## ordered In0.75Ga0.25As0.5P0.5 (space group Pmm2, orthorhombic)
HISS results
calculated smallest direct gap: 1.321 eV

## Mg2Zn2S3Te (space group Cm), (010) surface, 4.0 Å film
DFT-HSE06 results
calculated smallest direct gap: 4.043 eV

## ordered Ba0.5Sr0.5TiSn2O6 (space group I4mm, tetragonal), +1% (001) biaxial strain
DFT-PBEsol results
calculated smallest direct gap: 1.516 eV

## MgZn3S4 (space group P3m1), on the lattice of MgCd3S4
DFT-HSE06 results
calculated smallest direct gap: 2.639 eV
experimental value: Zn0.75Mg0.25S (alloy, P63mc): band gap 3.95 eV (film, 300 K, optical transmission)

## Pb5Se3Te2 (space group R3m)
DFT-PBEsol results
calculated smallest direct gap: 0.904 eV

## wurtzite magnesium telluride (space group P6_3mc, hexagonal), -1.5% (0001) biaxial strain
HSE12s results
calculated smallest direct gap: 3.350 eV
energy relative to the unstrained cell: 3.246 meV/atom
mean in-plane stress, positive in tension: -1.089 GPa
experimental value: unstrained MgTe (β, wurtzite, P63mc): band gap 3.49 eV (direct)

## Rb2SeI4 (space group I4/mmm, tetragonal)
DSH results
calculated smallest direct gap: 3.572 eV

## barium telluride (space group Pm-3m, cubic)
PBE0 results
calculated smallest direct gap: 2.362 eV

## Ga3Sc4N7 (space group R3m, rhombohedral)
DFT-HSE06 results
calculated smallest direct gap: 2.353 eV
hole mass (harmonic mean over directions): 0.659 m_e

## YNa2KCl6 (space group R3, rhombohedral)
MN12-SX results
calculated smallest direct gap: 6.222 eV

## double perovskite Ba2ScTaO6 (space group Fm-3m)
DFT-HSE06 results
calculated smallest direct gap: 4.647 eV
experimental value: band gap 4.66 eV (powder, diffuse reflectance)

## Al7N3Sb4 (space group R3, rhombohedral)
rSCAN results
calculated smallest direct gap: 1.214 eV

## Li2AlBSe4 (space group I-4)
DFT-HSE06 results
calculated smallest direct gap: 3.508 eV

## C2H6IAs (space group Pbca)
HSE06+D3 results
calculated smallest direct gap: 3.947 eV

## NaS2TaO7 (space group Cmcm, orthorhombic)
GW (G0W0@PBE) results
calculated smallest direct gap: 4.778 eV
median energy of the optical transitions: 10.40 eV

## In3NaSb2Te2 (space group P-4m2, tetragonal), at the lattice parameters of AgIn3Sb2Te2
B3LYP results
calculated smallest direct gap: 1.393 eV

## germanium telluride (space group P2_12_12_1, orthorhombic), ultrathin sheet, 2-layer slab
HSE03 results
calculated smallest direct gap: 1.342 eV

## SnMgSi2O7 (space group C2, monoclinic), at the lattice parameters of MgTiSi2O7
sX-LDA results
calculated smallest direct gap: 5.700 eV
median energy of the optical transitions: 13.87 eV

## Al3PSb2 (space group Imm2, orthorhombic)
DD-r2SCANH results
calculated smallest direct gap: 1.563 eV

## zirconium dioxide (space group P4_2/nmc, tetragonal), under 5 GPa
DD-RSH-CAM results
calculated smallest direct gap: 6.755 eV
experimental value: ZrO2 (tetragonal, P42/nmc): smallest direct gap 5.87 eV (film, nanostructure, 5 nm layers in Al2O3 nanolaminate, Al2O3 absorption subtracted, optical transmission and reflection)